Computed values

Formula; Symmetry; System; experiment; Functional; Remark; Result
InAl₂P₃; P3m1; pressurized to 3 GPa; -; r²SCAN; without LO-TO splitting; highest Γ-point phonon frequency 463 cm-1
SrLaIn6; P4/mmm; -; -; r²SCAN; -; computed bandgap 0.00 eV
SiSe₂F₅; C2/m; +2.25% [100]/[010] shear strain; -; HSE06+D3(BJ); -; wavenumber of the lowest-lying optical phonon at the Brillouin zone centre (negative if imaginary) 42.79 cm-1
TaNb₂W; F-43m; -; -; r²SCAN; -; formation energy -0.03 eV per atom
CaCuZn₃; Cmcm; -; -; r²SCAN; -; "volume-specific absorption cross-section σ_abs/V of a small sphere in H₂O (400–700 nm) 17 μm²/μm³; volume-specific absorption cross-section σ_abs/V of a small sphere in H₂O (700–1350 nm) 4.0 μm²/μm³"
Nb5B6; Cmmm; -; -; r²SCAN; -; "thermal pressure coefficient along the a axis at 300 K 3.9 MPa/K; compressive thermal stress along b per unit temperature rise in a fixed cell at 300 K 4.5 MPa/K; c-axis thermal pressure coefficient at 300 K 4.4 MPa/K"
La₄Bi₃Se; P2/c; -; -; r2SCAN+rVV10; -; "theoretical density 7.63 g/cm³; decomposition energy (negative if stable) 15 meV atom⁻¹; cohesive energy per atom 4.94 eV per atom; DOS(E_F) 0.33 per eV per atom"
In₅Al; Fmmm; neutral In vacancy (10-fold site), 24-atom host supercell, In-rich regime; -; DFT-LDA; doubtful: it includes the strain energy of another functional's geometry; formation enthalpy 0.54 eV
selenium trioxide; P2₁/c; -; -; r2SCAN+D3(BJ); -; wavenumber of the lowest-lying optical phonon at the Brillouin zone centre (negative if imaginary) 45.08 cm-1
Sc2CF2; P-3m1; -; -; r2SCAN+rVV10 and r2SCAN; -; effective longitudinal optical phonon frequency 72 meV
RbPbP; P3m1; -; -; HSE; -; "computed minimum direct band gap 0.99 eV; computed band gap including spin-orbit coupling 0.75 eV; computed E_g^dir (with SOC) 0.80 eV"
amorphous Al₀.₄₂Si₀.₃₆Hf₀.₂₂OxNy (N/(N+O) = 0.21); -; -; -; r2SCAN+rVV10; a learned potential made the glass; mass per unit volume 4.57 g/cm³
InPS4; I-4; -; band gap = 3.44 eV, density = 3.16 g/cm³ (tetragonal); HSEsol; -; "computed minimum direct band gap 3.63 eV; computed band gap including spin-orbit coupling 3.50 eV; theoretical density 3.17 g/cm³; decomposition energy (negative if stable) -9 meV atom⁻¹"
HfRhSn; P-62c; -; -; r²SCAN; -; electronic DOS at the Fermi energy 0.38 per eV per atom
Tl₅AcSe₄; C2/m; -; -; r2SCAN+rVV10; -; "energy above the ground-state hull 31 meV atom⁻¹; cohesive energy per atom 3.53 eV per atom; theoretical density 8.05 g/cm³; formation enthalpy with spin-orbit coupling -0.835 eV per atom"
Na₃Ba₃Sb₂Bi; P-62m; -; -; r²SCAN; -; directionally averaged hole effective mass (harmonic mean) 0.283 m_e
K₂PbIn₂O₆; Cmcm; -; -; r²SCAN; -; bulk modulus 76 GPa
HfTaSi2C4; P3m1; (11-20) surface, 6.5 Å film; -; r²SCAN; -; conduction band minimum below the vacuum level 3.18 eV
Sr₃MgSb₂O₉; P-3m1; -; -; r²SCAN; -; bulk modulus 145 GPa
hexagonal Sb2Te; P-3m1; at 300 K; -; r2SCAN+rVV10; -; "κ-weighted median phonon group velocity for transport along the least conductive direction 0.68 km s⁻¹; median relaxation time of heat-carrying phonons along the lowest-κ direction 11 ps"
LuInO₃(21-30) surface; P6₃cm; -; -; r2SCAN+rVV10; -; E_surf 1.34 J/m^2
NaInSn₂I₆; R3; -; -; r2SCAN+rVV10; -; "In NQCC (absolute value) 21.4 MHz; max. NQR freq. (In) 3.57 MHz"
Ni6Ga5; C2/m; -; -; r²SCAN; -; "mean Bader atomic volume of nickel 11.9 Å3; mean Bader atomic volume of gallium 12.6 Å3"
Ta2CrB6; P6/mmm; -; -; r²SCAN; -; electronic DOS at the Fermi energy 0.20 per eV per atom
GeSeBr; C2/m; -; -; r2SCAN+rVV10; -; "m* of holes at 10° from the normal to (100) 0.48 m_e; hole eff. mass (10° from c) 1.3 m_e; effective mass of holes in the b direction 2.3 m_e"
Tb(SeO3)Cl; Pnma; -; -; r²SCAN; -; "one-dimensional rms displacement of Tb atoms at 298 K 0.090 Å; one-dimensional rms displacement of Se atoms at 298 K 0.100 Å; one-dimensional rms displacement of Cl atoms at 298 K 0.153 Å; one-dimensional rms displacement of O atoms at 298 K 0.127 Å"
Cu₂PdF₈; C2/m; -; -; r2SCAN+rVV10; -; "energy above the ground-state hull 87 meV atom⁻¹; cohesive energy per atom 3.41 eV per atom; theoretical density 4.89 g/cm³"
Rb₄Bi₂O₅; Cm; -; -; r²SCAN; -; "mean Bader atomic volume of rubidium 27.4 Å3; mean Bader atomic volume of bismuth 31.4 Å3; mean Bader atomic volume of oxygen 19.7 Å3"
La₅PtZn₄; P4/mmm; -; -; r²SCAN; -; total spin moment (SOC included) 0.25 μB per formula unit
ordered BaMg₂In₁.₅Al₀.₅; P-4m2; -; -; r²SCAN; -; "volume-specific absorption cross-section σ_abs/V of a small sphere in H₂O (400–700 nm) 17 μm²/μm³; volume-specific absorption cross-section σ_abs/V of a small sphere in H₂O (700–1350 nm) 8.6 μm²/μm³"
Hf₄Co₇Ge₆; Im-3m; -; -; r²SCAN; -; "Ge 4p orbital occupancy per atom 3.1; normalized first moment of the occupied Ge 4p projected density of states about E_F -4.15 eV"
CaNiSn4; Cmcm; -; -; r²SCAN; -; "N_3d(E_F) of Ca in states/(eV·Ca atom) 0.22; N_3d(E_F) of Ni in states/(eV·Ni atom) 0.43; N_5s(E_F) of Sn in states/(eV·Sn atom) 0.083; N_5p(E_F) of Sn in states/(eV·Sn atom) 0.35"